First-principles data

Calculations on Tl3Ba2USe6 (C2/m, no. 12) with r2SCAN+rVV10 yield a volume per atom of 32.8 Å3/atom.

With HSE06, we obtain for Ni2AgCuIn8 (P422, no. 89) a volume per atom of 20.0 Å3/atom.

With PBEsol, we obtain for Y2ZnSnN4 (Pm) a volume per atom of 15.5 Å3/atom.

Calculations on Ca2PdPt3Ga4 (P-4m2, no. 115) with r²SCAN yield a volume per atom of 18.7 Å3/atom.

With r²SCAN, we obtain for Pd6Sn2P (P-62m) a volume per atom of 16.1 Å3/atom.

Calculations on In5BAs6 (Pm, no. 6) with LDA yield a volume per atom of 24.5 Å3/atom.

Calculations on Rb2TlFeO4 (I-4, no. 82) with PBEsol+U (remark: not the ground state) yield a volume per atom of 18.5 Å3/atom.

Calculations on strontium boride (SrB6) (Pm-3m, no. 221) with AM05 yield a volume per atom of 10.4 Å3/atom.

Calculations on Ir4OS7 (P2/m, no. 10) with r2SCAN+rVV10 yield a volume per atom of 15.9 Å3/atom.

Calculations on TiSnPtSe6 (P312, no. 149) (at 6 GPa) with r2SCAN+rVV10+SOC yield a volume per atom of 21.2 Å3/atom.

Calculations on a disordered solid solution of V0.75Fe0.25 (Im-3m, no. 229) with r²SCAN yield a volume per atom of 12.7 Å3/atom.

With MACE-MPA-0 (machine-learned potential), we obtain for Ce4Mn4SiGe3 (I4mm, no. 107) (at 5 GPa) a volume per atom of 18.1 Å3/atom.

With r2SCAN+U+rVV10, we obtain for NaAgCuBr5 (C2/c, no. 15) a volume per atom of 27.9 Å3/atom.

Calculations on Li2(UO2)3(P2O7)2 (P-1, no. 2) with r²SCAN yield a volume per atom of 14.2 Å3/atom.

As measured, VRh (P4/mmm) has a volume of 13.58 Å³/atom (diffraction). With rMS-RPBEl, we obtain for L10 VRh a volume per atom of 13.5 Å3/atom.

With BEEF-vdW, we obtain for LiClF (I4/mmm, no. 139) a volume per atom of 16.3 Å3/atom.

Calculations on CoNi (Pmma) (at 5 GPa) with LDA yield a volume per atom of 9.9 Å3/atom.

With PET-OMAD-S (machine-learned potential), we obtain for Ti8FeCo3In4 (P1) (at 12 GPa) a volume per atom of 14.8 Å3/atom.

Calculations on Sr2PuS4 (Pbam, no. 55) with r2SCAN+rVV10 yield a volume per atom of 26.3 Å3/atom.

With r²SCAN, we obtain for CaNi8Zn15 (Cm) a volume per atom of 13.6 Å3/atom.

With PET-MAD-S 1.6 (machine-learned potential), we obtain for Y2VAsO8 (I-4, no. 82) a volume per atom of 11.7 Å3/atom.

With r²SCAN, we obtain for indium trichloride (InCl3) (C2/m, no. 12) a volume per atom of 28.3 Å3/atom.

Calculations on K2MnGeBr6 (R-3, no. 148) with r2SCAN+U+rVV10 yield a volume per atom of 30.3 Å3/atom.

Calculations on RuPSe (P2_1/c, no. 14) (+1.5% biaxial strain in the (001) plane) with PET-OMat-S (machine-learned potential) yield a volume per atom of 17.0 Å3/atom.

Experimentally, CaSi2 (P-3m1) has a volume of 22.25 Å³/atom (diffraction). Calculations on EuGe2-type calcium disilicide (P-3m1, no. 164) with PBEsol yield a volume per atom of 20.8 Å3/atom.

Calculations on MgPd3 (Pmmn, no. 59) (at 3 GPa) with PET-OMat-S (machine-learned potential) yield a volume per atom of 15.3 Å3/atom.

With r²SCAN, we obtain for Sc5Sn3Si (P6_3/mcm, no. 193) a volume per atom of 21.9 Å3/atom.

Calculations on Nb4ZnC2As (Amm2, no. 38) with PBEsol yield a volume per atom of 14.1 Å3/atom.

With PBEsol, we obtain for Nb5Ag (Cmmm, no. 65) a volume per atom of 17.4 Å3/atom.

When Na3WN3 (Cc) is measured, the volume is 15.37 Å³/atom (293 K, diffraction). Calculations on Na3WN3 (Cc) with r²SCAN yield a volume per atom of 15.2 Å3/atom.

With r²SCAN, we obtain for Ca8Pd2Ag (Cm, no. 8) a volume per atom of 31.8 Å3/atom.

In experiments on ZnGeP2 (I-42d), the volume is 20.05 Å³/atom (diffraction). Calculations on chalcopyrite ZGP with r²SCAN yield a volume per atom of 19.9 Å3/atom.